Computed values

According to DFT-HSE06, FeRu3Al4 (P4/mmm) (on the lattice of FeNi3Al4) (remark: doubtful) has a lowest optical-branch frequency at the BZ center (negative for an imaginary mode) of 103.6 1/cm.
According to r2SCAN+U+rVV10, rubidium tetrachloroferrate(III) (No. 62) has a shortest Fe–Cl bond length of 2.20 Å and a shortest Rb–Cl bond length of 3.28 Å.
At the PBEsol + SOC level, CuTe2 (Pa-3) shows a ħΩ_p of 3.1 eV, a Fermi velocity vF (rms) of 0.42 ×10⁶ m/s, a Fermi-level density of states g(EF) summed over spin of 0.48 per eV per atom, an electron-phonon coupling parameter λep of 0.49, a transport electron-phonon coupling constant of 0.52 and an energy below which phonons contribute 50% of the transport coupling constant λtr of 8.9 meV. Experiment gives CuTe2 (Pa-3) an electron–phonon coupling constant of 0.5 (by McMillan's formula, from Tc and the Debye temperature).
According to DFT-HSE06, Mn₂Fe₅Al (No. 139) (remark: doubtful: it includes the strain energy of another functional's geometry) has an E_f of 0.47 eV per atom.